[PBEsol] Ti3AlC2 MAX phase: longitudinal sound velocity = 8.96 km s⁻¹, shear-wave speed = 5.57 km s⁻¹, Debye temperature θD = 789 K; vs expt.: longitudinal speed of sound = 8.88 km/s (312 MAX phase), transverse speed of sound = 5440 m/s (312 MAX phase), Debye temperature = 765 K (312 MAX phase, calorimetric)
[LAK] Na [Im-3m, No. 229]: longitudinal sound velocity = 3.32 km s⁻¹, shear-wave speed = 1.86 km s⁻¹; vs expt.: longitudinal speed of sound = 3.305 km/s, transverse speed of sound = 1620 m/s
[r2SCAN+rVV10] melt-quenched amorphous Si0.53Ba0.31B0.16OxNy (N/(N+O) = 0.38) (remark: a learned potential made the glass): longitudinal sound velocity = 4.75 km s⁻¹, shear wave speed = 2.58 km s⁻¹
[r2SCAN+rVV10] melt-quenched amorphous Si0.39Ca0.37B0.24O1.51 (remark: a learned potential made the glass): longitudinal sound velocity = 5.79 km s⁻¹, shear wave speed = 3.12 km s⁻¹
[RPBE] B2 CuZn: longitudinal sound velocity = 4.24 km s⁻¹, shear-wave speed = 1.96 km s⁻¹, Debye temperature θD = 240 K; vs expt.: Debye temperature = 291 K (calorimetric, specific heat below 4.2 K)
[revPBE] chalcopyrite CdSnAs2 [I-42d, No. 122]: longitudinal sound velocity = 3.74 km s⁻¹, shear-wave speed = 2.06 km s⁻¹, Debye temperature θD = 218 K; vs expt.: transverse speed of sound = 2.06 km/s, Debye temperature = 228 K (chalcopyrite, ceramic, calorimetric, heat capacity)
[PBE+D3] γ-Si3N4 [Fd-3m, No. 227]: longitudinal sound velocity = 12.7 km s⁻¹, shear-wave speed = 7.99 km s⁻¹, Debye temperature θD = 1282 K; vs expt.: longitudinal speed of sound = 12.55 km/s (cubic spinel (gamma), ceramic, Brillouin scattering), transverse speed of sound = 7.84 km/s (cubic spinel (gamma), ceramic, Brillouin scattering); Si3N4 (phase not stated): Debye temperature = 1150 K
[vdW-DF-cx] CdCr2Se4 spinel: longitudinal sound velocity = 4.28 km s⁻¹, shear-wave speed = 2.03 km s⁻¹, Debye temperature θD = 241 K; vs expt.: Debye temperature = 360 K (spinel, 90 K)
[r2SCAN+rVV10] amorphous Al45B27Si23Ba5 oxide (remark: a learned potential made the glass; the cells have voids): longitudinal sound velocity = 5.65 km s⁻¹, shear wave speed = 3.10 km s⁻¹
[optB88-vdW] orthorhombic ZnSb: longitudinal sound velocity = 3.73 km s⁻¹, shear-wave speed = 2.14 km s⁻¹, Debye temperature θD = 240 K; vs expt.: longitudinal speed of sound = 4.088 km/s (polycrystal, 295 K, ultrasonic pulse-echo), transverse speed of sound = 2.25 km/s (at room temperature, from ultrasonic elastic constants), Debye temperature = 248 K (orthorhombic ZnSb, single crystal, calorimetric, heat capacity)